{"compound": "HfV2O6", "space_group": "Cm", "method": "r²SCAN+U", "calculated volume deformation potential of the minimum direct band gap [eV]": 0.13, "d(log moment)/d(log volume)": 0.34, "bulk modulus (K) [GPa]": 168}
{"compound": "Nb3O7F", "space_group": "Cm", "method": "r²SCAN", "calculated volume deformation potential of the minimum direct band gap [eV]": -1.26, "bulk modulus (K) [GPa]": 173}
{"compound": "CoGeO3 (cobalt metagermanate)", "space_group": "C2/c", "method": "r²SCAN+U", "calculated volume deformation potential of the minimum direct band gap [eV]": 0.41, "d(log moment)/d(log volume)": 0.02, "bulk modulus (K) [GPa]": 130}
{"compound": "NdC6N9", "space_group": "Cmcm", "method": "r²SCAN", "remark": "4f levels left out", "calculated volume deformation potential of the minimum direct band gap [eV]": -0.39, "bulk modulus (K) [GPa]": 22.4}
{"compound": "Mg2SnSiP4", "space_group": "I-4", "method": "r²SCAN", "calculated volume deformation potential of the minimum direct band gap [eV]": 1.73, "bulk modulus (K) [GPa]": 70.2}
{"compound": "Bi2Te3 (bismuth(III) telluride)", "space_group": "Pnma", "method": "r²SCAN+rVV10", "calculated volume deformation potential of the minimum direct band gap [eV]": 2.54, "bulk modulus (K) [GPa]": 21.4, "experiment": "Bi2Te3 (R-3m): bulk modulus = 37.4 GPa (at room temperature)"}
{"compound": "CaMg2ZnF8", "space_group": "Cmmm", "method": "r²SCAN", "calculated volume deformation potential of the minimum direct band gap [eV]": -3.34, "bulk modulus (K) [GPa]": 96.8}
{"compound": "V2O5", "space_group": "P21/c", "method": "r²SCAN+rVV10", "calculated volume deformation potential of the minimum direct band gap [eV]": -0.59, "bulk modulus (K) [GPa]": 17.4, "experiment": "V2O5 (Pmmn): bulk modulus = 50 GPa"}
{"compound": "SrCa2(TeO3)3", "space_group": "P2_1", "method": "r²SCAN", "calculated volume deformation potential of the minimum direct band gap [eV]": 6.06, "bulk modulus (K) [GPa]": 25.4}